| formula | symmetry | system | functional | result | experiment |
|---|---|---|---|---|---|
| TlO4Br | Pnma | (001) surface, 11.4 Å film | DFT (r2SCAN) | nearest-neighbor distance averaged over all atoms 1.838 Å; separation of the film's two opposite outermost atomic planes 10.53 Å; shortest interatomic distance 1.617 Å | - |
| tetragonal CaC2 | No. 139 | (110)-plane biaxial strain: -1.2% | DFT (PBEsol) | lattice parameter a 3.810 Å; unit cell dimension c 6.270 Å; D_calc 2.339 g/cm3; nearest-neighbor distance averaged over all atoms 1.675 Å; shortest bond length from Ca to its first coordination sphere 2.505 Å; longest Ca–neighbour distance in the first coordination sphere 2.788 Å | unstrained CaC2 (I4/mmm): a = 3.886, c = 6.401 Å (powder, diffraction); unstrained CaC2 (tetragonal, I4/mmm): density = 2.21 g/cm³ |